Task: estimate the PET-MAD-S 1.6 (machine-learned potential) result for rock-salt lanthanum mononitride.
Answer: formation energy per atom -1.65 eV atom⁻¹
In the lab, it shows a formation enthalpy of -72 kcal/mol, or -1.56 eV/atom (NaCl type).

Q: What does r2SCAN give for CuPb4Te5Tl (I-4, no. 82)?
A: The m*_e along the lightest axis is 0.18 m_0, the heaviest principal electron mass is 0.29 m_0, the DOS effective mass of electrons m_de is 0.611 m_0, the interband spacing to the next-higher band at the electron band edge is 0.41 eV, the lowest hole effective mass in any crystal direction is 0.488 m_0 and the maximum eigenvalue of the hole effective-mass tensor is 0.772 m_0.

Q: What does r2SCAN give for the AlCdInTe4 (100) surface (I-4, no. 82)?
A: The semilocal ionisation potential IP = E_vac − E_V is 6.09 eV and the E_vac − E_CBM (semilocal DFT) is 4.25 eV.

Q: What does r2SCAN give for CoFeNa3O5 (C2, no. 5)?
A: The site magnetic moment (max.) is 2.72 Bohr magnetons, the magnetization is 0.00 T and the energy by which FM order is favored over the best competing order is -181 meV per magnetic atom.

Q: What does rigid-ion Morse (force field) give for MgZn4O5 (P63mc)?
A: The G_H is 37.28 GPa, the Hill-averaged Young's modulus is 102.9 GPa, the E_rel (reference: P3m1 ordering, 20% unlike pairs) is -0.003 meV per atom, the Poisson's ratio ν_H in the Hill approximation is 0.381, the aggregate compressional wave velocity V_P is 6.105 km s⁻¹ and the polycrystalline transverse sound velocity is 2.681 km s⁻¹.

Q: What does r2SCAN give for CCoMnNdSi (C2/m, no. 12)?
A: The formation energy per atom is -0.45 eV atom⁻¹.

Q: What does r2SCAN give for FeSbV (F-43m, no. 216)?
A: The magnetization M is 0.00 Bohr magnetons per atom.

Task: estimate the HSE06@PBE result for alpha-quartz silicon dioxide (P3121, no. 152) (under biaxial strain of +1% in the (0001) plane).
Answer: calculated band gap E_g 7.62 eV
As measured, unstrained SiO2 (quartz, P3121) has a band gap of 9.0 eV (approximate).

Task: estimate the revPBE result for rhombohedral germanium monotelluride (under biaxial strain of +2% in the (0001) plane, other dimensions fixed).
Answer: hole eff. mass (directional harmonic avg.) 0.292 m_0
In experiments on GeTe (R3m), the hole mass is 0.3 m_e (2e+20 carriers per cm³, density-of-states).

Q: What does r2SCAN give for PtRhSn (Pnma, no. 62)?
A: The mass per unit volume is 14.01 g/cm^3, the decomposition energy (negative if stable) is 43 meV per atom, the cohesive energy per atom is 5.15 eV atom⁻¹ and the N(E_F) is 0.53 per eV per atom.

Q: What does LDA give for TaO (Pm-3m)?
A: The frequency of the lowest Γ-point optical mode (negative values denote imaginary frequencies) is 119.6 cm⁻¹.

Q: What does r2SCAN+rVV10 give for Au3Cd5Ti4 (P4/mmm, no. 123)?
A: The magnetization M is 0.00 Bohr magnetons per atom.

Q: What does rigid-ion Morse (force field) give for MnNi3Ti2O8 (R-3m)?
A: The cell volume per atom is 10.8 Å^3/atom.

Q: What does HSE06 give for yttrium oxytungstate (Y2WO6) (P2/c, no. 13)?
A: The calculated direct band gap is 4.96 eV, the calculated band gap including spin-orbit coupling is 4.89 eV, the mass per unit volume is 6.82 g/cm^3 and the decomposition energy (negative if stable) is -25 meV per atom.
As measured, Y2WO6 (P21/m) has a density of 6630 kg/m³.

Task: estimate the r2SCAN result for pyrite-type osmium ditelluride.
Answer: cell volume per atom 22.3 Å^3/atom
In experiments on it, the volume is 21.81 Å³/atom (diffraction).

Q: What does r2SCAN+rVV10 give for NaZr3Se6 (R-3)?
A: The magnetization M is 0.00 Bohr magnetons per atom.